Calculated properties

PET-OMAD-S (machine-learned potential) run on SSeSr2 (R-3m) finished: entropy (298.15 K) = 151.00 J/(mol K)
PBEsol run on AlN5Sc4 (I4/m) finished: entropy (298.15 K) = 152.5 J/(mol K)
PET-OMAD-S (machine-learned potential) run on SrCdO2 (R-3m) finished: entropy (298.15 K) = 110.96 J/(mol K)
PET-OMAD-S (machine-learned potential) run on In2AsSb (P3m1) finished: entropy (298.15 K) = 170.76 J/(mol K)
r²SCAN run on W3Mo (P4/mmm) finished: entropy (298.15 K) = 125.56 J/(mol K)
r²SCAN run on CaHfN2 (R-3m) finished: entropy (298.15 K) = 77.04 J/(mol K)
PBEsol run on CaIn2As2 (R-3m) finished: entropy (298.15 K) = 194.75 J/(mol K)
r²SCAN run on bismuth oxyselenide (Bi2O2Se) (I4/mmm), P = 2.5 GPa finished: entropy (298.15 K) = 166.95 J/(mol K); vs lab value: Bi2O2Se (I4/mmm): standard entropy 180 J/(mol K) (at 298 K, from decomposition pressures)
r²SCAN run on CdPbTe2 (R-3m) finished: entropy (298.15 K) = 214.24 J/(mol K)
PET-OMAD-S (machine-learned potential) run on BaCa2P2 (P-3m1) finished: entropy (298.15 K) = 173.90 J/(mol K)
PET-OMAD-S (machine-learned potential) run on calcium nitride fluoride (Ca2NF) (R-3m) finished: entropy (298.15 K) = 94.16 J/(mol K)
r²SCAN run on Sc2RuIr (P4/mmm) finished: entropy (298.15 K) = 123.20 J/(mol K)
PBEsol run on Lu2SbTe (P4/mmm) finished: entropy (298.15 K) = 176.84 J/(mol K)
r²SCAN run on As2Be2Mg (P-3m1) finished: entropy (298.15 K) = 120.00 J/(mol K)
PET-OMAD-S (machine-learned potential) run on OZr2 (P-3m1) finished: entropy (298.15 K) = 76.32 J/(mol K)
PET-OMAD-S (machine-learned potential) run on Al5Cr (P6_322) finished: entropy (298.15 K) = 136.98 J/(mol K)